Simulation summary

We ran r2SCAN+rVV10 on Ba4H4ICl3 (space group No. 99) and found that its static relative permittivity is 9.

When ordered AlAs0.5Sb0.5 (space group No. 115) (-2% biaxial strain in the (001) plane) is calculated with DFT (PBE), the lowest zone-center optical phonon frequency (negative if imaginary) is 80.33 cm^-1.

We ran r2SCAN+D4 on lutetium trihydroxide (space group No. 182) and found that its V/N is 10 A^3/atom.

When BaPbZr2O6 (space group Pmm2) (+4.5% shear strain between [001] and [100]) is calculated with DFT (PBE), the E_strain is 4.953 meV atom⁻¹ and the tangential stress is 2.407 GPa.

We ran DFT (r2SCAN) on TaRuP (space group No. 62) and found that its net magnetic moment μ is 0.0 μ_B/atom.

In the lab, PdTe2 (C6, P-3m1) at ambient pressure shows a band gap of 0 eV (a metal, no gap). We ran WC+SOC on palladium ditelluride (space group No. 164) (at 3 GPa) and found that its calculated band-gap energy is 0.0 eV.

When ordered Cd0.5Zn0.5S0.5Se0.5 (space group No. 156) is calculated with Stillinger-Weber (force field), the bulk modulus B is 69 GPa.

We ran DFT (PBEsol) on red copper oxide (space group No. 224) and found that its lowest zone-center optical phonon frequency (negative if imaginary) is 64.60 cm^-1.

We ran DFT (r2SCAN) on Yb2InPb2 (space group Cmmm) and found that its bulk modulus B is 45 GPa.

We ran DFT (r2SCAN) on Ca4Pt3 (space group P4/mmm) and found that its mass density is 7.39 g/cm³, its formation energy ΔE_cp relative to the most competing phases is 57 meV atom⁻¹, its cohesive energy per atom is 4.50 eV per atom and its DOS at the Fermi level is 0.32 per eV per atom.

We ran DFT (r2SCAN) on ordered Hf0.75Zr0.25O2 (space group No. 115) (at 12 GPa) and found that its calculated band-gap energy is 4.9 eV.

Experiment gives MgCl2 (R-3m) a density of 2.3 g/cm³ (298 K) and a cohesive energy of 246.88 kcal/mol (single crystal, atomization enthalpy at 298.15 K). When β-anhydrous magnesium chloride (space group No. 164) is calculated with r2SCAN+rVV10, the mass density is 2.39 g/cm³, the formation energy ΔE_cp relative to the most competing phases is -1445 meV atom⁻¹ and the cohesive energy per atom is 3.71 eV per atom.

We ran r2SCAN+U on CrGe2O6 (space group Cmmm) (remark: the magnetic order is undecided) and found that its maximum on-site magnetic moment is 1.95 μ_B, its magnetisation μ_0M is 0.28 T, its abs((N_↑ − N_↓)/(N_↑ + N_↓)) at E_F is 100 % and its energy advantage of parallel spin alignment over the best alternative arrangement is 0.0 meV per magnetic atom.

Experimentally, SrCu2Si2 (I4/mmm) has a = 4.2, c = 10 Å (diffraction). We ran DFT (PBEsol) on SrCu2Si2 (space group No. 139) and found that its mass density is 5.330 g/cm³, its mean NN distance is 2.564 Å, its cell parameter a is 4.144 Å, its unit-cell parameter c is 9.831 Å and its mean bond length between the Cu site and its 4 nearest neighbours is 2.411 Å.

We ran DFT (r2SCAN) on Pd2ZrGa (space group No. 225) and found that its formation energy from the elements is -0.7 eV per atom.

We ran DFT (r2SCAN) on KZn2(BO3)Cl2 (space group No. 155) and found that its V/N is 21 A^3/atom.

We ran DFT (PBEsol) on HfZrNi2 (space group Amm2) and found that its mass density is 10.09 g/cm³ and its DOS at the Fermi level is 0.60 per eV per atom.

We ran DFT (PBEsol) on RuWMo2 (space group No. 225) and found that its bulk modulus B is 297 GPa.

Measurements on ZnSe (F-43m) find a hole mobility of 28 cm²/(V s) (300 K, undoped). Measurements on unstrained ZnSe (F-43m) find an electron mobility of 540 cm²/(V s) (300 K, drift mobility, purest material). When zinc blende ZnSe (-1.6% uniaxial strain along [001]) is calculated with PBEsol on HSE06 bands + spin-orbit coupling, the electron mobility (directional average, 300 K) is 800.6 cm2/V·s, the μ_e along the stress axis at 300 K is 802.7 cm2/V·s, the mean transverse electron mobility (⊥ to the loading axis, 300 K) is 799.6 cm2/V·s, the hole mobility μ_h at 300 K (averaged over directions) is 88.31 cm2/V·s, the μ_p (∥ stress, 300 K) is 107.8 cm2/V·s and the mean hole mobility transverse to the applied stress at 300 K is 78.56 cm2/V·s.

When Ge (space group P43212) is calculated with GFN1-xTB (tight binding), the calculated band-gap energy is 0.6 eV.

Experiment gives LiBO2 (P21/c) an optical gap of 7.56 eV (vacuum-UV transmission cutoff). When lithium metaborate (space group No. 33) is calculated with hybrid DFT (HSE06), the calculated band-gap energy is 10.0 eV.

When Al(SeH)Se (space group No. 6) is calculated with hybrid DFT (HSE06), the calculated band-gap energy is 3.9 eV.

We ran hybrid DFT (HSE06) on LiTaN2 (space group No. 141) and found that its calculated band-gap energy is 0.8 eV.

We ran SevenNet-l3i5+D3(BJ) (machine-learned potential) on a sheet of gallium monosulfide (space group No. 166) (1 layer) and found that its cleavage energy is 0.3 J/m2.

As measured, unstrained MgF2 (P42/mnm) has a thermal conductivity of 14.6 W/(m K) (polycrystal, Irtran 1), a thermal conductivity of 21 W/(m K) (single crystal, in the basal plane) and a thermal conductivity of 30 W/(m K) (single crystal, along c). We ran DFT (PBEsol) on rutile MgF2 (space group P42/mnm) (+1% uniaxial strain along [001]) and found that its lowest zone-center optical phonon frequency (negative if imaginary) is 81.23 cm^-1, its lattice thermal conductivity (κ_xx + κ_yy + κ_zz)/3 at 300 K is 18.90 W/mK, its κ_ph(300 K) perpendicular to the c axis is 15.84 W/mK, its c-axis phonon thermal conductivity κ_ph at T = 300 K is 25.01 W/mK and its mean κ_lat of the monoisotopic crystal at T = 300 K is 19.15 W/mK.

We ran DFT (r2SCAN) on Zr3O (space group No. 36) and found that its mass density is 6.68 g/cm³, its formation energy ΔE_cp relative to the most competing phases is 47 meV atom⁻¹, its cohesive energy per atom is 6.45 eV per atom and its DOS at the Fermi level is 0.52 per eV per atom.

When CsPtAg (space group No. 123) is calculated with DFT (r2SCAN), the calculated band-gap energy is 0.0 eV.

We ran DFT (r2SCAN) on LiCrVO4 (space group No. 74) and found that its formation energy from the elements is -2.5 eV per atom.

When a sheet of 2H-SnS2 (space group P-3m1) (1 layer) is calculated with PBE+D3(BJ), the cleavage energy is 0.3 J/m2.

When MgZn2-type KPb2 is calculated with DFT (r2SCAN), the room-temperature resistivity is 51 uOhm cm.

We ran PET-MAD-S 1.6 (machine-learned potential) on famatinite-type InGa3P4 (space group I-42m) and found that its V/N is 22 A^3/atom.

When Ac2Al2I (space group No. 166) is calculated with DFT (r2SCAN), the phonon contribution to the resistivity at T = 300 K along the best-conducting axis is 20.77 uOhm cm, the resistivity anisotropy ρ_max/ρ_min is 5.91, the Ziman resistivity ρ_e-ph at T = 77 K (r²SCAN) is 5.51 uOhm cm, the temperature coefficient of the phonon-limited resistivity at 300 K in r2SCAN is 0.354 % per K, the Drude relaxation time at 300 K (r2SCAN) is 17.6 fs and the Drude plasma frequency calculated with r2SCAN is 3.11 eV.